Simulation summary

gallia (Ga2O3) [C2/c]
functional: HSE
volume: 10.4 Å3/atom
experiment: Ga2O3 (C2/m): volume = 10.44 Å³/atom (273 K, diffraction)

ThAsTe [P4/nmm]
functional: r²SCAN
volume: 27.7 Å3/atom

SrCaCdF6 [P4/nmm]
functional: r²SCAN
volume: 14.2 Å3/atom

YIrB4 [Cmmm]
functional: r²SCAN
volume: 10.2 Å3/atom